Simulation summary

MgBeTe₂ [I4̄2d, #122] was studied in HSE06+D3, where its enthalpy of formation equals -0.67 eV per atom.

Within HSE06 + spin-orbit coupling, holes in C₁₂H₁₀Cl₂HgN₂O₄ [P1̄, #2] is found to have a highest power factor normalised by the relaxation time at 300 K of 9.3 ×10¹⁰ W/(m K² s), a highest power factor normalised by the relaxation time at 600 K of 12 ×10¹⁰ W/(m K² s) and a highest power factor normalised by the relaxation time at 900 K of 13 ×10¹⁰ W/(m K² s).

Within HSE06 + spin-orbit coupling, a Zn₀.₃₁₂₅Cd₀.₆₈₇₅S₀.₀₆₂₅Se₀.₅₆₂₅Te₀.₃₇₅/Hg₀.₆₂₅Cd₀.₃₇₅Se₀.₈₇₅Te₀.₁₂₅ heterostructure, (001) orientation, at the in-plane lattice constant of GaSb is found to have an Ec(second layer) - Ec(first layer) of -0.994 eV, an Ev(first layer) - Ev(second layer) of -0.162 eV, a calculated bandgap of the first layer of 1.320 eV and a calculated bandgap of the second layer of 0.164 eV.

Ag₂HgSnSe₂S₂ [Fmm2, #42] was studied in r²SCAN+rVV10, where its principal EFG component Vzz at the S site equals 9.91 ×10²¹ V/m², its η of the EFG at S equals 0.54, its magnitude of the S quadrupole coupling constant equals 16.6 MHz and its S NQR frequency ν_NQR (highest line) equals 8.71 MHz.

Experiment gives SmNbO4 (C2/c) a band gap of 4.95 eV (monoclinic fergusonite, powder, UV-vis diffuse reflectance). SmNbO₄ [C2/c, #15] was studied in hybrid DFT (HSE06) (remark: 4f levels left out), where its calculated band gap Eg equals 5.25 eV.

Within r²SCAN+rVV10, Be₂Te₇Cl₆ [Pnnm, #58] is found to have a hole mass along the a-axis of 0.74 mₑ, a m*h,∥c of 1.4 mₑ and a b-axis hole mass mh,b of 2.8 mₑ.

Within DFT (r2SCAN), Ag₃RuF₆ [P2₁/c, #14] is found to have a Curie point of 0.81 K, a magnetic ordering temperature in the mean-field approximation of 1.1 K, a θCW of 1.1 K, a magnon bandwidth of 1.0 meV, a spin-wave stiffness of 2.7 meV Å² and an exchange stiffness of 0.01 pJ/m.

Holes in Ba₅SrTe₆ [C2/m, #12] was studied in r²SCAN + spin-orbit coupling, where its highest power factor normalised by the relaxation time at 300 K equals 6.4 ×10¹⁰ W/(m K² s), its highest power factor normalised by the relaxation time at 600 K equals 20 ×10¹⁰ W/(m K² s) and its highest power factor normalised by the relaxation time at 900 K equals 35 ×10¹⁰ W/(m K² s).